Ti3CO3 (P21/m) | r2SCAN | volume: 10.6 Å³/atom
Ga2AlB3N2P4 (Cm), -0.75% biaxial strain in the (001) plane | PBEsol | volume: 12.9 Å³/atom
Al2O3 (P21/m) | r2SCAN | volume: 10.2 Å³/atom [experiment: Al2O3 (R-3c): volume 8.50 Å³/atom (diffraction)]
TlPbErCl6 (P-31c) | r2SCAN+rVV10 | volume: 32.0 Å³/atom
Ca2LaNi6Zn9 (P6/mmm) | r2SCAN | volume: 15.6 Å³/atom
CsAgPtF6 (P312) | r2SCAN | volume: 21.2 Å³/atom
BiMn3(BO3)4 (C2) | r2SCAN+U | volume: 10.3 Å³/atom
La4YIn (P21/m) | r2SCAN | volume: 33.4 Å³/atom
B2P2O7F2 (R-3) | r2SCAN | volume: 10.8 Å³/atom
RbCeCoS3 (Cmcm) | r2SCAN+rVV10 | volume: 25.6 Å³/atom
Mo2WSe6 (Cm) | HSE06+D3 | volume: 20.2 Å³/atom
Li4SrAs2 (R-3m) | PBEsol | volume: 18.8 Å³/atom